First-principles data

| compound | symmetry | system | method | remark | result | lab value |
|---|---|---|---|---|---|---|
| La₂Ti₂O₇ | No. 12 | - | HSE06 | - | computed smallest direct band-gap energy Eg,dir 5.82 eV | La2Ti2O7 (P21): optical gap 4.0 eV |
| SrCuSi₂ | No. 11 | - | r2SCAN | - | bare Drude plasma energy 3.56 eV; smallest principal value of unscreened ħω_p 2.33 eV; position of the lowest plasmon resonance 14.07 eV; opaque-surface solar absorptance α_sol 50 %; visible light transmittance of a 10 nm film 32 %; hyperbolic spectral bandwidth Δ(ħω) 0.00 eV | - |
| InZr₂S₄ | No. 10 | (001) facet | r²SCAN+rVV10 | - | work function Φ 3.96 eV | - |
| Mg2HgS3 | Fdd2 | Al on Mg's site, site 8a at 0 0 0 | r²SCAN with HSE06 band edges | further charges may be stable | no. of unpaired electrons for defect charge +1 0.00; no. of unpaired electrons for defect charge 0 1 | - |
| MoSi2N4 on phosphorene | - | - | r²SCAN+rVV10 with HSE06 band edges | this method failed a lab check: barrier for holes | ΔEv (phosphorene relative to MoSi₂N₄) 0.604 eV | - |
| C₁₅H₁₀F₂N₂O₅ | No. 7 | - | r²SCAN+rVV10 | - | energy above the convex hull 368 meV per atom; atomization energy per atom 5.16 eV/atom; density ρ 1.74 g/cm3 | - |
| MnRhTeO6 | P-31c | - | r²SCAN+U | - | net magnetization 0.44 μB per atom | - |
| tetragonal BiCoO₃ | No. 99 | - | r²SCAN+U and HSE06 | signs depend on the cell's orientation | d15 coefficient 194 pC/N; d31 coefficient 2.7 pC/N; d33 coefficient 13.8 pC/N | - |
| RhSb₂ | No. 14 | temp. 300 K | r2SCAN | - | phonon frequency below which 50% of the heat is carried for a grain size of 100 nm 78 cm-1; phonon frequency below which 90% of the heat is carried for a grain size of 100 nm 156 cm-1 | - |
| Li₂PaRuO₆ | No. 148 | - | r2SCAN | - | average electron effective mass 2.10 m₀ | - |
| LaWB4 | Pbam | - | r2SCAN | - | dE_g/dP -5.9 meV/GPa; computed band gap volume deformation potential 1.19 eV; computed hydrostatic deformation potential of the lowest direct gap (dE/d ln V) 0.61 eV; bulk modulus 202 GPa | - |
| Ho₂O₃(100) [Ia3̄]/RbHgF₃(100) [Pm3̄m] | - | - | r²SCAN+rVV10 | - | work per unit area to separate the interface into two free surfaces 2.25 J/m^2; closest atomic contact across the interface 1.98 Å; interface dipole potential -1.04 eV | - |
| YFe₂B₂ | No. 2 | - | r2SCAN | - | volume dependence of the magnetic moment, ∂ln m/∂ln V 1.46; bulk modulus 116 GPa | - |
| BaAuGe | P213 | - | r2SCAN | - | EFG Vzz (Ba) -1.44 ×10²¹ V/m²; (Vxx − Vyy)/Vzz at the Ba site 0.00; magnitude of CQ(Ba) 8.20 MHz; highest ν_NQR(Ba) 4.10 MHz; (Vxx − Vyy)/Vzz at the Ge site 0.00 | - |
| ordered Sr₀.₅Ca₀.₅Se | No. 129 | La_Sr defect, under the most favorable growth conditions for the defect | r²SCAN+rVV10 with HSE06 band edges | further charges may be stable | E_form at the VBM (q = +1) -2.31 eV | - |
| Ca₂Pd₂Sn₃Pb | No. 8 | - | PET-OMat-S (machine-learned potential) | without LO-TO splitting | highest optical phonon frequency at Γ 164 cm-1 | - |
| SmAuSn | P63mc | (10-12) surface, ending in half a plane of Au over Sn | r2SCAN | - | work function Φ 3.47 eV | - |
| ZnMnN₂ | No. 156 | elements: metals | r2SCAN | - | lowest formation energy of an AB + BA antisite defect pair 1.88 eV | - |
| alpha-quartz SiO₂ | No. 154 | - | the RPA on the volume (on r²SCAN's orbitals) | - | V0 (RPA) 12.63 Å³ per atom | volume 12.55 Å³/atom (diffraction) |
| C₁₂H₁₈S₆ | No. 148 | - | r²SCAN+rVV10 | - | V/N 10.4 Å³ per atom | volume 10.79 Å³/atom (120 K, diffraction) |
| BaCuTeF | No. 129 | (101) facet, Te termination above CuF | r2SCAN | - | computed surface bandgap Eg 1.11 eV | - |
| Sc₂TeO₆ | No. 136 | Sb_Te defect, under the most favorable growth conditions for the defect | r²SCAN with HSE06 band edges | further charges may be stable | E_form at the VBM (q = 0) 1.95 eV; E_form at the VBM (q = -1) 2.55 eV | - |
| amorphous Co70B30 | - | - | r2SCAN | a learned potential made the glass | density ρ 8.08 g/cm3 | - |
| PdTeICl | No. 2 | - | r²SCAN+rVV10 | - | energy above the convex hull 15 meV per atom; atomization energy per atom 2.90 eV/atom; density ρ 6.01 g/cm3; spin-orbit-corrected formation energy per atom -0.460 eV/atom | - |
| K₃La₂PrO₆ | No. 12 | - | r2SCAN | - | distance between the nearest praseodymium and oxygen atoms 2.44 Å; distance between the nearest lanthanum and oxygen atoms 2.46 Å; distance between the nearest potassium and oxygen atoms 2.86 Å | - |
| Ba₃SnO(100) [Pm3̄m]/ZnSnAs₂(100) [I4̄2d] | - | - | r²SCAN+rVV10 | this method failed a lab check: work of separation | work per unit area to separate the interface into two free surfaces 1.44 J/m^2 | - |
| rutile MoO₂ | No. 136 | - | PBEsol | - | frequency of the lowest Γ-point optical mode (negative values denote imaginary frequencies) 145.9 cm-1 | - |
| AlTaO4 | I41md | temperature: 300 | r2SCAN | - | phonon thermal conductivity κph in the direction where it is highest, from the Boltzmann equation with r2SCAN at room temperature 11.14 W/(m·K); mean κ_lat at room temperature with no phonon–isotope scattering (r2SCAN phonon BTE) 10.87 W/(m·K); 4-phonon to total scattering rate ratio for heat-carrying modes (phonon BTE, r2SCAN, 300 K) 5.0 %; κ-weighted median phonon MFP (r2SCAN, BTE, 300 K) 39.4 nm; κ_lat along the a axis at room temperature from the phonon Boltzmann equation in r2SCAN 11.14 W/(m·K); phonon thermal conductivity along b at room temperature from r²SCAN Boltzmann transport calculations 11.14 W/(m·K) | AlTaO4 (C2/m): thermal conductivity 3.9 W/(m K) (polycrystal, 94.5% dense, 298 K, laser flash with DSC heat capacity) |
| Ni2Cu3Zn4 | C2/m | - | r2SCAN | - | DOS at EF 0.29 per eV per atom | - |
| Mg₅RhIn₂ | No. 139 | - | r2SCAN | - | interband contribution to ε2 at 0.5 eV 122; interband contribution to ε2 at 0.75 eV 72; interband contribution to ε2 at 1 eV 42; interband contribution to ε2 at 1.25 eV 31; interband contribution to ε2 at 1.5 eV 34; interband contribution to ε2 at 2 eV 15 | - |
| Ba₂NiPtO₆ | No. 164 | - | r²SCAN+U | - | EFG Vzz (Ba) 15.5 ×10²¹ V/m²; (Vxx − Vyy)/Vzz at the Ba site 0.00; magnitude of CQ(Ba) 88.4 MHz; highest ν_NQR(Ba) 44.2 MHz; EFG Vzz (Ni) 4.04 ×10²¹ V/m²; (Vxx − Vyy)/Vzz at the Ni site 0.00 | - |
| KYVCl₆ | No. 163 | - | r²SCAN+U+rVV10 | - | Curie temperature TC 0.51 K; magnetic ordering temperature in the mean-field approximation 1.0 K; TCW 1.0 K; spin wave (SW) bandwidth WSW 0.27 meV | - |